At the r2SCAN+rVV10 level, CaHgI4 (P2/m) shows an electron mass within layers of 0.46 m_e, an electron density of states mass of 1.1 m_e, an effective density of conduction states at 300 K of 2.7e+19 per cm³, a distance to the next conduction band of 2.86 eV, a hole mass of 1.3 m_e and a hole mass within layers of 1.0 m_e.

According to r2SCAN, VMo2NiP4 (P-3m1) has a log moment slope with log volume of 9.84 and a hydrostatic bulk modulus of 170 GPa.

At the r2SCAN level, Ga2AuPtY (P4/nmm) shows an energy of formation of -0.87 eV/atom.

At the r2SCAN level, ZrCrCuS4 (Cm) shows an electron density of states mass of 1.4 m_e, an effective density of conduction states at 300 K of 4e+19 per cm³, a distance to the next conduction band of its spin of 0.09 eV, a hole mass of 1.3 m_e, a hole density of states mass of 1.4 m_e and an effective density of valence states at 300 K of 4e+19 per cm³.

According to r2SCAN, CuMg4Y (Cmmm) has an energy of formation of -0.13 eV/atom.

According to optPBE-vdW, AlSnSe (P4/nmm) has a lowest optical phonon at the zone centre (negative if imaginary) of -74.99 cm⁻¹.

According to r2SCAN+rVV10, ordered K0.25Na0.75AlSiO4 (P21) has a volume of 12.7 Å³/atom. Experimentally, K0.25Na0.75AlSiO4 (P63) has a volume of 13.02 Å³/atom (diffraction).

At the r2SCAN level, ordered BeSe0.5S0.5 (P-4m2) shows a field gradient Vzz (Be) of -0.02 ×10²¹ V/m², a field gradient's asymmetry (Be) of 0.34, a quadrupole coupling size (Be) of 0.025 MHz, a highest NQR line (Be) of 0.013 MHz, a field gradient Vzz (Se) of 2.65 ×10²¹ V/m² and a field gradient's asymmetry (Se) of 0.00.